Simulation summary

Calculations on beta-K2SO4-type thallium selenate with BEEF-vdW (remark: it relaxed far from the starting structure) yield a cell length a of 8.315 Å, a unit-cell parameter b of 6.113 Å and a c lattice constant of 11.908 Å. Measurements on it find a = 7.927, b = 6.086, c = 10.934 Å (291 K, diffraction, on the paper's own axes).